Calculated properties

At the DFT (r2SCAN) level, Ti3Mn3N (#227) shows a formation enthalpy of -0.66 eV/atom. At the WC level, BaAg2Ga (#166) (remark: doubtful: it includes the strain energy of another functional's geometry) shows a formation enthalpy of -0.26 eV/atom. At the DFT (r2SCAN) level, Ga3NSbAs (#9) shows a formation enthalpy of -0.19 eV/atom. At the DFT (r2SCAN) level, Cd4S3Se (Cm) shows a formation enthalpy of -0.81 eV/atom. At the DFT (r2SCAN) level, Sc4MgCu2Au (#166) shows a formation enthalpy of -0.33 eV/atom. According to N12, LiCu2SbS4 (#121) has a formation enthalpy of -0.40 eV/atom. Measurements on HfSi (Pnma) find a formation enthalpy of -142 kJ/mol (298 K). At the DFT-LDA level, HfSi (Cmcm) shows a formation enthalpy of -0.90 eV/atom. According to r2SCAN-L, Mg2RuCd (Imm2) has a formation enthalpy of 0.01 eV/atom. According to DFT (r2SCAN), SrNiIrSn2 (#119) has a formation enthalpy of -0.39 eV/atom. Experiment gives ThSi2 (P6/mmm) a formation enthalpy of -174.1 kJ/mol, or -0.6015 eV/atom (hexagonal, 298 K). According to r2SCAN+D4, ThSi2 (#191) has a formation enthalpy of -0.65 eV/atom. According to DFT (r2SCAN), K2Be2AmF8 (R-3m) has a formation enthalpy of -3.49 eV/atom. According to r2SCAN+rVV10, LuTe2S (#63) has a formation enthalpy of -1.14 eV/atom. According to DFT (PBEsol), Zn2HfGeO6 (#146) has a formation enthalpy of -2.17 eV/atom. According to r2SCAN+U, CaMnGaO4 (#26) has a formation enthalpy of -2.45 eV/atom. At the PET-OMat-S (machine-learned potential) level, La3YIn4 (P4/mmm) shows a formation enthalpy of -0.52 eV/atom. According to rMS-RPBEl, LiAgPb2S3 (Cm) (remark: doubtful: it includes the strain energy of another functional's geometry) has a formation enthalpy of -0.47 eV/atom. Measurements on FeO(OH) (Cmc21) find a formation enthalpy of -549.6 kJ/mol (at 298 K, by acid-solution calorimetry). According to r2SCAN+U+rVV10, gamma-FeO(OH) (#36) has a formation enthalpy of -1.46 eV/atom. At the DFT (r2SCAN) level, Ba2MoN2 (#18) shows a formation enthalpy of -0.81 eV/atom. According to WC, Al2Ga3N3As2 (#5) (remark: doubtful: it includes the strain energy of another functional's geometry) has a formation enthalpy of -0.51 eV/atom. At the DFT (r2SCAN) level, FeIrPt2 (#65) shows a formation enthalpy of -0.17 eV/atom. At the DFT (r2SCAN) level, TmSc2Cu (#62) shows a formation enthalpy of -0.12 eV/atom. At the SevenNet-l3i5 (machine-learned potential) level, Ba2GeO4 (#40) shows a formation enthalpy of -2.43 eV/atom. According to vdW-DF, La2Cu2GeGa (#187) (remark: doubtful: it includes the strain energy of another functional's geometry) has a formation enthalpy of -0.51 eV/atom. At the r2SCAN+U level, CsRb2CrO4 (#121) shows a formation enthalpy of -1.93 eV/atom.